Computed values

Q: What does r²SCAN give for NaSr₂GdTe₄ in I4/mmm?
A: The volumetric mass density is 5.12 g cm⁻³, the decomposition energy ΔEd (compound minus competing phases) is 40 meV per atom and the cohesion energy is 3.98 eV/atom.

Task: estimate the PET-MAD-S 1.6+D3(BJ) (machine-learned potential) result for a nanosheet of Li₂Mo₆P₃Cl₃ in Pm (1-layer).
Answer: cleavage energy 0.4 J m-2

Task: estimate the PBEsol result for wurtzite CdTe in P63mc.
Answer: volume per atom 34 Å³ per atom
Measurements on CdTe (F-43m) find a volume of 34.01 Å³/atom (diffraction).

Task: estimate the r2SCAN with spin-orbit coupling, by independent particles and with the shift to HSE06's gap, at 2000 nm result for lithium zinc antimonide (LiZnSb) in F-43m (gap: HSE06, wavelength: 2000, thickness: 500).
Answer: refractive index n at 2000 nm with SOC (below the direct band gap) 3.71 and birefringence Δn at 2000 nm for a photon energy below the direct gap with spin-orbit coupling included 0.000

Q: What does PET-OMAD, quasi-harmonic to first order (on a structure that the potential relaxed and DFT didn't) give for magnesium orthotellurate (Mg₃TeO₆) in R-3?
A: The average linear thermal expansion coefficient at 300 K (machine-learning potential) is 9.9 ppm/°C, the linear thermal expansivity α averaged over 300–1000 K with a machine-learned force field is 11.9 ppm/°C, the linear thermal expansion coefficient along the a axis at 300 K from a machine-learning potential is 10.6 ppm/°C, the linear thermal expansion coefficient along the b axis at 300 K from a machine-learned potential is 10.6 ppm/°C and the MLIP-predicted c-axis CTE at 300 K is 8.5 ppm/°C.

Task: estimate the PBEsol+DMFT at 1200 K result for LaFeN₂ in P3₁21 (double counting: following, kelvin: 1200).
Answer: magnetic-ion PDOS normalized to the total DOS at the poorer DMFT gap edge (0 when the gap is absent or determined by a wide band) 42 %

Q: What does SCAN give for SnSi₃ in R3m (in the GeSi₃ lattice)?
A: The DOS within ~0.2 eV of EF is 0.037 states/eV per atom.

Task: estimate the PBEsol result for antifluorite potassium telluride (uniaxially strained by -1% along [001]).
Answer: E_strain 0.377 meV per atom and σ (uniaxial, tension positive) -0.188 GPa